Simulation summary

orthorhombic Al1 Li1 Mg2 S4 (#31) by r2SCAN -> electronic permittivity by r2SCAN 3.84
tetragonal P4 Si3 (#121) by r2SCAN -> electronic permittivity by r2SCAN 10.98
tetragonal SiS2 (I-42d) by r2SCAN -> electronic permittivity by r2SCAN 4.78
hexagonal As3 Li5 Mg1 Zn1 (#186) by r2SCAN -> electronic permittivity by r2SCAN 7.78
Ruddlesden-Popper Ba2SnO4 (#139) by r2SCAN -> electronic permittivity by r2SCAN 3.99
Cd5TeSe4 (I-4m2) by r2SCAN -> electronic permittivity by r2SCAN 6.84
monoclinic Ge2 Se3 (#14) by r2SCAN -> electronic permittivity by r2SCAN 7.40
AgAlSiTe4 (I-4) by r2SCAN -> electronic permittivity by r2SCAN 8.43
monoclinic Mg1 Se3 Zn2 (#9) by r2SCAN -> electronic permittivity by r2SCAN 5.56
tetragonal C1 N2 Zn1 (#122) by r2SCAN -> electronic permittivity by r2SCAN 3.46
orthorhombic La1 O4 Ta1 (#33) by r2SCAN -> electronic permittivity by r2SCAN 4.71; vs lab value: La1 O4 Ta1 (monoclinic P21/c): electronic permittivity 4.63 (ceramic, 300 K, infrared reflectivity fit)